{"compound": "CaCo2Ge2", "space_group": "I4/mmm", "method": "DFT (r2SCAN)", "volume [Å³/atom]": 16.0}
{"compound": "Cd2Ge", "space_group": "Fm-3m", "method": "DFT (r2SCAN)", "volume [Å³/atom]": 23.2}
{"compound": "BiLa3PN", "space_group": "P21/m", "method": "r2SCAN+rVV10", "calculated band gap [eV]": 0.00}
{"compound": "InGaZnO4 (indium gallium zinc oxide)", "space_group": "P2/m", "system": "Hf–Zn defect pair (Hf_In–Zn_Ga), ordered alloy phase", "method": "hybrid DFT (HSE06)", "net spin moment (charge +1) [μB]": 1, "net spin moment (charge 0) [μB]": 0}
{"compound": "TiV12Al3", "space_group": "Pmmm", "method": "DFT (r2SCAN)", "states at the Fermi level per eV per atom of its element (Ti 3d)": 0.66, "states at the Fermi level per eV per atom of its element (V 3d)": 1.06, "states at the Fermi level per eV per atom of its element (Al 3p)": 0.17}
{"compound": "Ag2ZrSe2O6F2", "space_group": "Cmce", "system": "Al on the Zr site", "method": "r2SCAN with HSE06 band edges", "remark": "further charges may be stable", "transition level above valence band (0/-1) [eV]": 1.17, "transition level below conduction band (0/-1) [eV]": 2.58}
{"compound": "Ni2BC", "space_group": "Amm2", "system": "1/1 SL", "method": "DFT (r2SCAN)", "density [g/cm³]": 7.294, "mean distance to the nearest neighbour [Å]": 1.802, "lattice constant a [Å]": 2.757, "lattice constant b [Å]": 3.283, "lattice constant c [Å]": 7.054, "mean distance from B to its 2 nearest neighbours [Å]": 1.579}
{"compound": "NpCoCs2O6", "space_group": "I4/mmm", "method": "r2SCAN+U", "electron density of states mass [m_e]": 40, "effective density of conduction states at 300 K [per cm³]": 6.2e+21, "distance to the next conduction band of its spin [eV]": 0.00, "hole mass [m_e]": 2.2, "hole density of states mass [m_e]": 5.0, "effective density of valence states at 300 K [per cm³]": 2.8e+20}
{"compound": "Np2LiNa3S6", "space_group": "C2/m", "method": "DFT (r2SCAN)", "largest spin moment within a sphere [μB]": 2.93}
{"compound": "CoMn3Si", "space_group": "P213", "method": "DFT (r2SCAN)", "quadrupole coupling size (Co) [MHz]": 32.0, "highest NQR line (Co) [MHz]": 6.84, "field gradient Vzz (Si) [×10²¹ V/m²]": 1.00, "field gradient's asymmetry (Si)": 0.31}
{"compound": "PtCo2Fe3", "space_group": "P-3m1", "system": "(10-10)-oriented surface, 14.0 Å thick", "method": "DFT (r2SCAN)", "net moment [μB/atom]": 2.27}
{"compound": "CuCa2N2", "space_group": "I4/mmm", "method": "DFT (r2SCAN)", "resistivity times mean free path along worst axis [×10⁻¹⁶ Ω m²]": 32.1, "spin polarisation of current [%]": -86}
{"compound": "ZrPtAgIn", "space_group": "F-43m", "method": "DFT (r2SCAN)", "plasma frequency [eV]": 3.15, "rms Fermi velocity [×10⁵ m/s]": 4.63, "resistivity times mean free path [×10⁻¹⁶ Ω m²]": 23.6}
{"compound": "SiTe2 (silicon ditelluride)", "space_group": "P21/c", "system": "electron transport", "method": "r2SCAN + SOC", "remark": "The undoped crystal's own electrons and holes change the coefficient by 10 μV/K or more up to 10¹⁸ per cm³ at 900 K, and the second set's often at heavier doping and lower temperature too. Those values hang on the gap, and on giving electrons and holes the same relaxation time. r2SCAN usually makes a gap too narrow. HSE06 gives these bands a gap of 1.17 eV", "highest power factor over relaxation time (300 K) [×10¹⁰ W/(m K² s)]": 5.6, "highest power factor over relaxation time (600 K) [×10¹⁰ W/(m K² s)]": 14, "highest power factor over relaxation time (900 K) [×10¹⁰ W/(m K² s)]": 25}
{"compound": "MgYCu4", "space_group": "F-43m", "system": "on the lattice of MgYCo4", "method": "hybrid DFT (HSE06)", "remark": "without LO-TO splitting", "top optical phonon [cm-1]": 259}
{"compound": "ScBr2I", "space_group": "C2/m", "system": "under biaxial strain of +2.4% in the (001) plane", "method": "DFT (r2SCAN)", "calculated band gap [eV]": 2.90}
{"compound": "Zn2OCl2", "space_group": "P-3m1", "method": "SevenNet-0+D3(BJ) (machine-learned potential)", "energy of formation [eV/atom]": -1.22}
{"compound": "palmierite-type barium orthovanadate", "method": "r2SCAN+rVV10", "energy of formation [eV/atom]": -3.20}
{"compound": "C14H30CoN2O16", "space_group": "P-1", "method": "r2SCAN+U+rVV10 shifted to the HSE06 gap", "refractive index at 589 nm (at 33° from b)": 1.58, "refractive index at 589 nm (at 38° from c)": 1.74, "refractive index at 589 nm (at 57° from b)": 1.76}
{"compound": "Zn5TeSe4", "space_group": "R3m", "method": "DFT (r2SCAN)", "largest Pockels coefficient [pm/V]": 3.20, "largest n3r [pm/V]": 55.9, "largest n3r over the permittivity along the field [pm/V]": 5.74}
{"compound": "WZnSrBaO6", "space_group": "F-43m", "method": "hybrid DFT (HSE06)", "calculated band gap [eV]": 4.59, "measured": "WZnSrBaO6 (Fm-3m): band gap 3.5 eV (powder, 295 K, diffuse reflectance)"}
{"compound": "Ag2CdSiSe2S2", "space_group": "C2", "system": "electrons", "method": "r2SCAN + SOC", "Seebeck coefficient at 600 K (doping 1e+18 per cm³) [μV/K]": -364, "Seebeck coefficient at 600 K (doping 1e+19 per cm³) [μV/K]": -180, "Seebeck coefficient at 600 K (doping 1e+20 per cm³) [μV/K]": -58}
{"compound": "Ga2SrSb2O7", "space_group": "R32", "system": "hole transport", "method": "r2SCAN + SOC", "Seebeck coefficient at 600 K (doping 1e+18 per cm³) [μV/K]": 786, "Seebeck coefficient at 600 K (doping 1e+19 per cm³) [μV/K]": 588, "Seebeck coefficient at 600 K (doping 1e+20 per cm³) [μV/K]": 391, "Seebeck coefficient at 600 K (doping 1e+21 per cm³) [μV/K]": 203}
{"compound": "IrYSb", "space_group": "Pnma", "method": "DFT (r2SCAN)", "resistivity times mean free path along worst axis [×10⁻¹⁶ Ω m²]": 31.1}
{"compound": "fcc Pt(100)/hexagonal YCuO2(11-22)", "method": "r2SCAN+rVV10", "shortest distance across [Å]": 2.07, "interface dipole [eV]": 2.12}
{"compound": "BeAg2SiS4", "space_group": "I-4", "system": "Si-on-S antisite defect", "method": "hybrid DFT (HSE06)", "transition level above valence band (+4/+3) [eV]": 0.08, "transition level below conduction band (+4/+3) [eV]": 3.31, "transition level above valence band (+1/0) [eV]": 0.78, "transition level below conduction band (+1/0) [eV]": 2.60, "transition level above valence band (0/-1) [eV]": 1.75, "transition level below conduction band (0/-1) [eV]": 1.63}
{"compound": "Ga2InN3", "space_group": "Cmc21", "method": "DFT (r2SCAN)", "lattice thermal conductivity along a at 300 K by the Boltzmann equation in r2SCAN [W/(m K)]": 62.91, "lattice thermal conductivity along b at 300 K by the Boltzmann equation in r2SCAN [W/(m K)]": 67.31, "lattice thermal conductivity along c at 300 K by the Boltzmann equation in r2SCAN [W/(m K)]": 68.96, "free path beyond which half of the heat is carried at 300 K by the Boltzmann equation in r2SCAN [nm]": 441.1, "mean lattice thermal conductivity with one isotope of each element at 300 K by the Boltzmann equation in r2SCAN [W/(m K)]": 70.22, "share of the heat-carrying phonons' scattering that is by four-phonon collisions at 300 K by the Boltzmann equation in r2SCAN [%]": 4.0}
{"compound": "Zn4Co2Y3", "space_group": "C2/m", "method": "DFT (r2SCAN)", "mean Bader charge (Y) [e]": 1.63, "mean Bader charge (Co) [e]": -0.91, "mean Bader charge (Zn) [e]": -0.77}
{"compound": "ZrCoBr6", "space_group": "C2/c", "method": "r2SCAN+U+rVV10", "vibrational free energy (50 K) [meV/atom]": 21, "vibrational free energy (100 K) [meV/atom]": 15, "vibrational free energy (200 K) [meV/atom]": -13, "vibrational free energy (298 K) [meV/atom]": -51, "vibrational free energy (600 K) [meV/atom]": -214, "vibrational free energy (1000 K) [meV/atom]": -490}
{"compound": "Al4Fe16Ge3O32", "space_group": "P1", "method": "DFT (r2SCAN)", "energy above competing phases [meV/atom]": 48}
{"compound": "single-layer antimonene on a Ca2N electrode", "method": "r2SCAN+rVV10 with HSE06 band edges", "remark": "the sheet didn't stay whole; this method failed a lab check: a barrier's change between two contacts, against spectra", "electron barrier [eV]": 0.582, "hole barrier [eV]": 0.888}
{"compound": "PdGeSeS2", "space_group": "C2/m", "system": "Pd-on-Ge antisite defect", "method": "hybrid DFT (HSE06)", "transition level above valence band (0/-1) [eV]": 0.86, "transition level below conduction band (0/-1) [eV]": 1.18, "transition level above valence band (-1/-2) [eV]": 1.79, "transition level below conduction band (-1/-2) [eV]": 0.25}